Simulation summary

| compound | symmetry | case | theory | result | observed |
|---|---|---|---|---|---|
| Ga1 Ge1 Pt2 | P21/m | - | r2SCAN | calculated band gap with SOC 0.00 eV | - |
| Br1 Cs2 Hg1 | Cmcm | - | HSE06 | calculated band gap with SOC 0.00 eV | - |
| V4SnC2S | P-6m2 | - | r2SCAN | calculated band gap with SOC 0.00 eV | - |
| ordered Sc2BiAs0.5P0.5 | P2/m | - | HSE06 | calculated band gap with SOC 0.00 eV | - |
| Ga11 La6 Nb1 O28 | C2 | - | HSE06 | calculated band gap with SOC 5.01 eV | La3Ga5.5Nb0.5O14 (Ca3Ga2Ge4O14 type, trigonal (also called orthorhombic in the paper), P321): band gap 3.95 eV (powder, 300 K, UV-vis absorption) |
| Au6 Ge1 Zn1 | I4/mmm | - | r2SCAN | calculated band gap with SOC 0.00 eV | - |
| Cu2MgSiSe0.417S3.583 | Pmn21 | randomly substituted solid solution | HSE06 | calculated band gap with SOC 2.95 eV; calculated band gap bowing parameter 0.09 eV | - |
| Zr2Au4Zn3 | C2/m | - | r2SCAN | calculated band gap with SOC 0.00 eV | - |